First-principles data

Within r²SCAN, Y4Ru2Ag in R-3m is found to have a DOS at EF of 0.51 per eV per atom.
the Ca-Y-In compound CaY₄In₅ in P4/mmm was studied in r²SCAN (remark: metallic, and in good metals electrons carry most of the heat), where its bulk/shear modulus ratio equals 2.37, its P-wave velocity VP equals 3.79 km s⁻¹, its transverse elastic wave velocity vt equals 1.97 km s⁻¹, its Debye-averaged speed of sound equals 2.21 km s⁻¹, its Debye temperature θD equals 219 K and its minimum lattice thermal conductivity equals 0.48 W/m·K.
Within r²SCAN, the (001) surface plane of Ba-Sr-Ca compound Ba₄Sr₂Ca₃ in C2/m (9.9 Å thick film) is found to have a surface energy γ of 0.36 J/m2.
Hf3Ti3CoTe2 in P-62m was studied in r²SCAN, where its EFG Vzz (Hf) equals -13.7 ×10²¹ V/m², its η of the EFG at Hf equals 0.61, its Hf NQCC (absolute value) equals 1115 MHz, its max. NQR freq. (Hf) equals 230 MHz, its EFG Vzz (Ti) equals -4.83 ×10²¹ V/m² and its η of the EFG at Ti equals 0.88.
RbCd3Br7 in C2/m was studied in r²SCAN+rVV10, where its electron mass parallel to the b-axis equals 0.28 m₀, its electron mass 18° off the [101] direction equals 0.32 m₀ and its electron mass 3° off the [101̄] direction equals 0.46 m₀.
vanadium chromium arsenide (V₃Cr₃As₂) in R32 was studied in r²SCAN, where its Cr NQCC (absolute value) equals 4.80 MHz, its max. NQR freq. (Cr) equals 2.41 MHz, its EFG Vzz (As) equals 0.20 ×10²¹ V/m², its η of the EFG at As equals 0.00, its As NQCC (absolute value) equals 1.51 MHz and its max. NQR freq. (As) equals 0.754 MHz.
Pt3Ge in Imma was studied in r²SCAN+rVV10 (remark: doubtful: it includes the strain energy of another functional's geometry), where its ΔHf equals -0.32 eV/atom.
Within PBEsol, Sn3Si7 in I-4m2 (-0.5% biaxial strain in the (001) plane) is found to have a lowest optical phonon frequency at Γ (imaginary shown as negative) of 28.57 cm⁻¹.
YOI on GaGeTe was studied in r²SCAN+rVV10, where its interlayer adhesion energy equals 11.2 meV/Å^2, its vdW gap width equals 3.91 Å and its interface dipole potential step equals -0.0636 eV.
Ho on Rb's site in Cs2Rb3Br5 in C2/m (site 2a at 0 0 0, in the growth that favours it most) was studied in r²SCAN+rVV10 with HSE06 band edges (remark: further charges may be stable), where its defect formation energy with EF halfway between the VBM and CBM equals -1.76 eV.
Within r²SCAN, Rh4Cu15Au in P4/mmm is found to have a reflectance at a wavelength of 450 nm of 59 %, a reflectance at a wavelength of 550 nm of 63 %, a reflectance at a wavelength of 633 nm of 64 % and a reflectance at a wavelength of 650 nm of 65 %.
Hf₂IrRhCo₂Ga₂ in P4̄m2 was studied in r²SCAN (remark: doubtful: two programs disagree under PBEsol), where its refractive index n (λ = 589 nm) equals 4.429 and its extinction coefficient κ (λ = 193 nm) equals 2.610.
Cs2CuHgCl6 in I4/mmm was studied in r²SCAN+U+rVV10, where its ΔE_hull equals 0.0 meV per atom, its calculated density equals 4.41 g/cm3 and its ΔEf with SOC equals -1.441 eV/atom.
lithium lanthanum germanide (LiLaGe₂) in Pnma was studied in r²SCAN, where its volume equals 21.6 Å³ per atom. In the lab, it shows a volume of 21.35 Å³/atom (200 K, diffraction).
Within r²SCAN+U, CsRbWF6 in P-31c is found to have a splitting between the top valence band and the next same-spin band of 0.00 eV.
KPr(SO₄)₂ in P1̄ (T/K = 600) was studied in r²SCAN, where its percentage ratio of third-order to harmonic forces under classical thermal sampling equals 19, its four-phonon percentage of the total scattering rate of heat-carrying phonons equals 28 and its off-diagonal contribution to lattice thermal conductivity in percent equals 55.
Within r²SCAN+U, actinium iron gallium oxide (Ac₃FeGa₂O₉) in P3̄m1 is found to have a magnetic moment of 0.00 μ_B/atom.
černýite (Cu₂CdSnS₄) was studied in r²SCAN, where its calculated density equals 4.76 g/cm3, its energy above the convex hull of competing phases equals 6 meV per atom and its cohesive energy Ec equals 3.52 eV/atom. Experiment gives it a density of 4.77 g/cm³ (tetragonal, X-ray density).
barium magnesium phosphide (BaMg₂P₂) in P3̄m1 was studied in Boltzmann equation in r²SCAN+rVV10, where its relative coherence contribution to the lattice thermal conductivity at 300 K (BTE, r2SCAN) equals 1.20 %, its ratio of maximum to minimum directional lattice thermal conductivity at 300 K from the Boltzmann transport equation with the r2SCAN functional equals 1.32, its smallest principal value of the lattice thermal conductivity tensor at 300 K from the Boltzmann transport equation with r²SCAN equals 5.65 W/m·K, its mean relative spectral width of the phonon modes at 300 K from Boltzmann transport theory at the r²SCAN level equals 1.15 % and its κl,avg (300 K, phonon BTE, r2SCAN) equals 6.85 W/m·K.
Within r²SCAN, Al₂SiS in I4̄2d (remark: signs depend on the cell's orientation) is found to have a piezoelectric stress coefficient e14 of 0.18 C m⁻² and a piezoelectric stress coefficient e36 of 0.12 C m⁻².
Within r²SCAN, Zr2NbIr in P4/mmm is found to have an average Zr Bader charge of 1.21 e, an average Nb Bader charge of -0.30 e and an average Ir Bader charge of -2.12 e.
the La-Ag-Al compound LaAgAl in P6̄2m was studied in r²SCAN, where its plasma energy equals 2.40 eV, its root mean square (RMS) electron velocity on the Fermi surface equals 2.70 ×10⁵ m/s, its resistivity–mean free path product (ρλ) equals 26.3 ×10⁻¹⁶ Ω m², its min. plasma freq. equals 1.95 eV, its ωp,max equals 3.10 eV and its ρ × λ (best axis) equals 15.7 ×10⁻¹⁶ Ω m².
KPb₂IO₆ in P2₁/c was studied in r²SCAN, where its average K Bader charge equals 0.86 e, its average Pb Bader charge equals 1.42 e, its average I Bader charge equals 3.59 e and its average O Bader charge equals -1.21 e.
CdZn3S4 in P-43m was studied in r²SCAN, where its average Bader volume of Cd equals 19.6 Å³, its average Bader volume of Zn equals 13.4 Å³ and its average Bader volume of S equals 26.9 Å³.